{"formula": "RuTi (B2, Pm-3m, 2 atoms per cell)", "source": "experimental", "unit cell volume [Å³]": 28.85}
{"formula": "Pd25Ge9 (P-3, Z = 1)", "source": "experimental", "unit cell volume [Å³]": 496.3}
{"formula": "Dy2O3 (cubic, Ia-3, Z = 16)", "source": "experimental", "unit cell volume [Å³]": 1211}
{"formula": "GaSe (rhombohedral, 12 atoms per hexagonal cell, R3m, hexagonal axes, 12 atoms per cell, Se-rich, 52 to 53.5 at.% Se)", "source": "experimental", "unit cell volume [Å³]": 291.2}
{"formula": "BaSnO3 (cubic perovskite, Pm-3m, 5 atoms per cell)", "source": "experimental", "unit cell volume [Å³]": 69.38}
{"formula": "CdH4C2IN5 (P21/c, 52 atoms per cell, 293 K, diffraction)", "source": "experimental", "unit cell volume [Å³]": 721.7}
{"formula": "HfC (Fm-3m, 8 atoms per cell, powder, X-ray diffraction)", "source": "experimental", "unit cell volume [Å³]": 99.64}
{"formula": "Ba4AgAuO6 (Cmcm, 48 atoms per cell, diffraction)", "source": "experimental", "unit cell volume [Å³]": 874.7}
{"formula": "C5H12GaI3P (P-1, Z = 2, 120 K, diffraction)", "source": "experimental", "unit cell volume [Å³]": 653.1}
{"formula": "KTa5O13 (Pbcm, Z = 4, diffraction)", "source": "experimental", "unit cell volume [Å³]": 1017}
{"formula": "Sc2Se3O10 (P21/c, Z = 4, 298 K, diffraction)", "source": "experimental", "unit cell volume [Å³]": 870.2}
{"formula": "Lu3InN (Pm-3m, Z = 1, diffraction)", "source": "experimental", "unit cell volume [Å³]": 102}
{"formula": "Dy (hcp, P63/mmc, 2 atoms per cell, 298 K)", "source": "experimental", "unit cell volume [Å³]": 63.05}
{"formula": "ErRh4B4 (LuRu4B4 type, I41/acd, Z = 8)", "source": "experimental", "unit cell volume [Å³]": 824.1}
{"formula": "Si3N4 (β, P63/m, Z = 2)", "source": "experimental", "unit cell volume [Å³]": 145.9}
{"formula": "Li6UO6 (R-3m, hexagonal axes, 39 atoms per cell, diffraction)", "source": "experimental", "unit cell volume [Å³]": 442.6}
{"formula": "Fe3Pt (L12 cubic, Pm-3m, 4 atoms per cell, 300 K)", "source": "experimental", "unit cell volume [Å³]": 52.73}
{"formula": "KBH4 (low-temperature tetragonal, P42/nmc, Z = 2, below 197 K)", "source": "experimental", "unit cell volume [Å³]": 144.2}
{"formula": "NbC (NaCl type, Fm-3m, 8 atoms per cell)", "source": "experimental", "unit cell volume [Å³]": 89.92}
{"formula": "Cu5B2Pd5 (F-43m, Z = 8, single crystal, single-crystal X-ray diffraction)", "source": "experimental", "unit cell volume [Å³]": 1167}
{"formula": "BaTi18Mn3O38 (R-3, hexagonal axes, 180 atoms per cell, diffraction)", "source": "experimental", "unit cell volume [Å³]": 1970}
{"formula": "Dy2In16Pt7 (Cmmm, Z = 2, diffraction)", "source": "experimental", "unit cell volume [Å³]": 1063}
{"formula": "K2PtCl6 (K2PtCl6 type, Fm-3m, 36 atoms per cell)", "source": "experimental", "unit cell volume [Å³]": 912.7}
{"formula": "BaFe2As2 (ThCr2Si2 type, I4/mmm, Z = 2, 298 K)", "source": "experimental", "unit cell volume [Å³]": 204.4}
{"formula": "TiSe2 (1T, P-3m1, 3 atoms per cell)", "source": "experimental", "unit cell volume [Å³]": 65.22}
{"formula": "Ca7CuPt2O12 (C2, Z = 2, diffraction)", "source": "experimental", "unit cell volume [Å³]": 544.2}
{"formula": "DyMg3 (Fm-3m, 16 atoms per cell, diffraction)", "source": "experimental", "unit cell volume [Å³]": 383.8}
{"formula": "ThPt2B2C (I4/mmm, Z = 2, polycrystal, powder X-ray diffraction)", "source": "experimental", "unit cell volume [Å³]": 159.3}
{"formula": "InN (wurtzite, P63mc, Z = 2, 295 K, synchrotron powder XRD)", "source": "experimental", "unit cell volume [Å³]": 61.82}
{"formula": "CeCrS2O (C2/m, Z = 4, diffraction)", "source": "experimental", "unit cell volume [Å³]": 339.1}
{"formula": "NiS (R3m, hexagonal axes, 18 atoms per cell, diffraction)", "source": "experimental", "unit cell volume [Å³]": 251.3}
{"formula": "TiC (Fm-3m, Z = 4, polycrystal, X-ray diffraction)", "source": "experimental", "unit cell volume [Å³]": 80.95}